When Mn2Pd3CuIn2 (R3m) is calculated with DFT (r2SCAN), the energy of formation is -0.43 eV/atom.
When In2Ag5Mg (I4/mmm) is calculated with DFT (r2SCAN), the energy of formation is -0.08 eV/atom.
When Pd18P23S13 (P1) is calculated with DFT (r2SCAN), the energy of formation is -0.48 eV/atom.
We ran r2SCAN+rVV10 on ZrTm3K3S8 (R-3m) and found that its energy of formation is -2.13 eV/atom.
We ran DFT (r2SCAN) on YZrIn2 (Pmmm) and found that its energy of formation is -0.48 eV/atom.
When HfSrLi2Cl8 (P-1) is calculated with r2SCAN+rVV10, the energy of formation is -2.30 eV/atom.
When potassium nonahydridorhenate (P-62m) is calculated with revTPSS, the energy of formation is -0.20 eV/atom.
When Zr2HfCaC2N2 (R3m) is calculated with DFT (r2SCAN), the energy of formation is -1.38 eV/atom.
We ran r2SCAN+U on Ti2CeNaO6 (Pmn21) and found that its energy of formation is -3.32 eV/atom.
We ran r2SCAN+U+rVV10 on WV2I12 (C2/m) and found that its energy of formation is -0.30 eV/atom.
When Pt2TeSe3 (C2/m) is calculated with r2SCAN+rVV10, the energy of formation is -0.41 eV/atom.
We ran DFT (r2SCAN) on Y4NiIr2 (R-3m) and found that its energy of formation is -0.71 eV/atom.
We ran DFT-PBEsol on NbTaNa2O6 (Imm2) and found that its energy of formation is -2.61 eV/atom.
We ran r2SCAN+rVV10 on cesium hexachloroniobate(V) (C2/c) and found that its energy of formation is -1.86 eV/atom.
When Bi3YO4Cl4 (Pmm2) is calculated with r2SCAN+rVV10, the energy of formation is -2.01 eV/atom.
We ran DFT-PBEsol on Cr3V5 (P4/mmm) and found that its energy of formation is -0.07 eV/atom.
Experiment gives HfPt (Cmcm) a formation enthalpy of -226 kJ/mol, or -1.171 eV/atom (experimental value quoted from Gachon et al.). We ran DFT-PBEsol on HfPt (Pmma) and found that its energy of formation is -1.01 eV/atom.
When Sc3YMg3 (P63/m) is calculated with OFR2 (remark: doubtful: it includes the strain energy of another functional's geometry), the energy of formation is 0.01 eV/atom.
We ran DFT (r2SCAN) on Pb4GaRb3 (Pmmn) and found that its energy of formation is -0.25 eV/atom.
We ran DFT (r2SCAN) on ZnNbSc2 (P4/mmm) and found that its energy of formation is -0.10 eV/atom.
We ran SG4 on Al2Ga2N2PAs (Fmm2) and found that its energy of formation is -0.37 eV/atom.
We ran DFT (r2SCAN) on Ag2HP3O9 (P-1) and found that its energy of formation is -1.76 eV/atom.
When Rb5Np2F12 (C2/m) is calculated with DFT (r2SCAN), the energy of formation is -3.50 eV/atom.
When Mg2YRu2 (I4/mmm) is calculated with r2SCAN+rVV10, the energy of formation is 0.08 eV/atom.